Simulation summary

A neutral N vacancy in tetragonal Sr4In2N (I4_1/amd, no. 141) (N-rich chemical potentials) was studied in r²SCAN, where its unrelaxed defect formation energy equals 3.01 eV. Cs3Bi2Br9 perovskite was studied in optB86b-vdW, where its formation energy equals -1.3 eV/atom. Within HSE06, monoclinic ZnMoO4 (C2/m, no. 12) is found to have a theoretical smallest direct band-gap energy E_g,dir of 5.03 eV and a theoretical E_g (with SOC) of 4.92 eV. Experiment gives ZnMoO4 (P2/c) a band gap of 3.17 eV (powder, diffuse reflectance). Experiment gives ZnMoO4 (wolframite, P2/c) a band gap of 3.22 eV. Electrons as charge carriers in cubic ScH3 was studied in HSE06 + SOC, where its thermoelectric power (TEP) at 600 K with doping of 1e+18 per cubic centimetre equals -13 μV/K, its thermoelectric power (TEP) at 600 K with doping of 1e+19 per cubic centimetre equals -13 μV/K, its thermoelectric power (TEP) at 600 K with doping of 1e+20 per cubic centimetre equals -14 μV/K and its thermoelectric power (TEP) at 600 K with doping of 1e+21 per cubic centimetre equals -20 μV/K. N on O's site in Au2O(SeO3)2 (Pba2) (site 4c at 0.12 0.62 0.36) was studied in r2SCAN+rVV10 with HSE06 band edges, where its ZPL energy for hole capture by the -1 charge state equals 1.98 eV, its d_FC (hole capture, initial charge state -1) equals 0.47 eV, its mean energy of the phonons coupled to hole capture by a centre of charge -1 equals 61 meV, its lower bound on the Huang–Rhys factor S for hole capture in charge state -1 equals 7.8, its classical barrier for nonradiative hole capture in charge state -1 equals 1.20 eV and its emission peak energy for radiative hole capture in charge state -1 equals 1.51 eV. Within r²SCAN, PdSn3 (Cmcm) is found to have an interband part of Im ε(ω) at a photon energy of 0.5 eV of 118, an interband part of Im ε(ω) at a photon energy of 0.75 eV of 81, an interband part of Im ε(ω) at a photon energy of 1 eV of 61, an interband part of Im ε(ω) at a photon energy of 1.25 eV of 46, an interband part of Im ε(ω) at a photon energy of 1.5 eV of 34 and an interband part of Im ε(ω) at a photon energy of 2 eV of 24. monoclinic K2USb2Se6 (C2/m, no. 12) was studied in r2SCAN+rVV10 shifted to the HSE06 gap, where its refractive index along c* at a wavelength of 589 nm equals 2.52, its refractive index at 589 nm for light polarized at 13° to b equals 3.05 and its refractive index at 589 nm in a direction 13° from the a axis equals 3.11. orthorhombic V6FeRh (Cmmm, no. 65) was studied in r²SCAN, where its Fe-site V_zz equals 3.91 ×10²¹ V/m², its η of the EFG at Fe equals 0.18, its Rh-site V_zz equals 8.06 ×10²¹ V/m² and its η of the EFG at Rh equals 0.12.